{"formula": "SrAgSb", "sg": "P-6m2", "xc": "DFT (r2SCAN)", "density ρ [g cm⁻³]": 6.00, "E_hull (compound itself excluded from the hull) [meV per atom]": 60, "cohesive energy per atom [eV per atom]": 3.22, "total DOS at the Fermi energy [per eV per atom]": 0.13}
{"formula": "Sb2Te3", "sg": "R-3m", "case": "sheet, 3 ML", "xc": "PBE+D3(BJ)", "cleavage energy Ecl [J/m^2]": 0.50}
{"formula": "Zr2Nb5Zn", "sg": "R-3m", "xc": "DFT (r2SCAN)", "density ρ [g cm⁻³]": 7.89, "E_hull (compound itself excluded from the hull) [meV per atom]": 103, "total DOS at the Fermi energy [per eV per atom]": 1.22}
{"formula": "CsRhTiO4", "sg": "Pmmn", "xc": "r²SCAN+rVV10", "magnetic moment per atom [μB/atom]": 0.00}
{"formula": "Y2FePt3", "sg": "R-3m", "xc": "DFT (r2SCAN)", "cell volume per atom [Å³ per atom]": 18.2}
{"formula": "Ga", "sg": "Cmce", "case": "at 10 GPa", "xc": "MACE-MPA-0 (machine-learned potential)", "lowest zone-centre optic mode frequency (negative when imaginary) [1/cm]": 82.17}
{"formula": "face-centered cubic Li", "xc": "revPBE", "cell volume per atom [Å³ per atom]": 21.1, "experimental value": "volume 21.35 Å³/atom (diffraction)"}
{"formula": "RbK3S3Cl2", "sg": "Pmn21", "xc": "r²SCAN+rVV10", "cell volume per atom [Å³ per atom]": 29.0}
{"formula": "ThZnSe3", "sg": "Cmcm", "case": "on the lattice of ThMnSe3", "xc": "DFT (r2SCAN)", "calculated electronic band gap [eV]": 1.34}
{"formula": "Co2RhCl6", "sg": "Pnnm", "xc": "DFT (r2SCAN)", "calculated minimum direct energy gap [eV]": 0.51}
{"formula": "LiGaS2", "sg": "I-42d", "xc": "PET-OMAD-S (machine-learned potential)", "B0 [GPa]": 45}
{"formula": "NaMn3O4", "sg": "Pm-3m", "case": "transition: Curie", "xc": "r²SCAN linear response", "θCW (linear response) [K]": 116}